Simulation summary

1. BaPt₂Si₂ (Fddd): r²SCAN 400–700 nm absorption cross section per volume of a sphere in water in the small-particle limit 32 μm²/μm³, 700–1350 nm absorption cross section per volume of a sphere in water in the small-particle limit 6.1 μm²/μm³
2. F4̄3m gallium antimonide (110)/Aea2 Si₂CN₄(100) interface: r2SCAN+rVV10 with HSE06 band edges valence-band edge of GaSb above that of Si₂CN₄ 2.03 eV, conduction-band edge of GaSb above that of Si₂CN₄ -3.12 eV
3. KZr(HPO₄)(PO₄) (P2/c), interstitial K, in the growth that favours it most: r2SCAN with HSE06 band edges (remark: further charges may be stable) E_form at the VBM (q = +1) -2.36 eV, E_form at the VBM (q = 0) 2.44 eV
4. Y₂Pt₄MgGa (P3̄m1): HSE calculated E_gap 0.00 eV
5. La₆C₂N (C2/m): r2SCAN+rVV10 maximum ρλ over the transport axes 41.2 ×10⁻¹⁶ Ω m², spin polarisation of the current -9 %
6. Sr₂PdCu (R3m), -3% biaxial strain in the (11-20) plane, other dimensions held: r²SCAN DOS near EF (about ±0.2 eV) 0.634 states/eV per atom, average Fermi velocity 4.896 10⁵ m/s, E_strained − E_unstrained 11.53 meV/atom, mean in-plane stress σ∥ (positive = tensile) -2.010 GPa
7. LiPa₈S₁₇ (C2/m): r²SCAN Bader partial charge averaged over Li sites 0.89 e, Bader partial charge averaged over Pa sites 2.26 e, Bader partial charge averaged over S sites -1.12 e
8. NaNO2 (Imm2): r2SCAN shifted to the HSE06 gap long-wavelength refractive index 1.54, optical permittivity ε_opt 2.36, optical constant n at 589 nm 1.56, long-wavelength birefringence 0.413, Δn(589 nm) 0.445, νd 35 [measured: refractive index 1.3395 (single crystal, at 1065 nm, least principal value)]
9. AgInTe2 (I-42d), at 1 GPa: GGA-PBEsol (remark: without LO-TO splitting) highest Γ-point phonon frequency 171 cm-1 [measured: AgInTe2 (I-42d) at ambient pressure: highest zone-centre phonon 168 cm⁻¹ (far-infrared reflectivity)]
10. RhPtGaAl (P4mm): r²SCAN volume per atom 14.0 Å^3/atom
11. Ba₂LaO₃ (Immm): r²SCAN (remark: may be too low, without LO-TO splitting) maximum phonon wavenumber 344 cm-1
12. YMg₄Zn₂ (P4₂/mnm): r²SCAN unscreened Drude plasma frequency ħω_p 3.85 eV, minimum unscreened plasma energy over polarizations 3.57 eV, lowest plasmon frequency 11.76 eV, −ε′/ε″ (633 nm) 0.97, solar absorptance at zero transmittance 28 %, daylight transmittance of a 10 nm film 25 %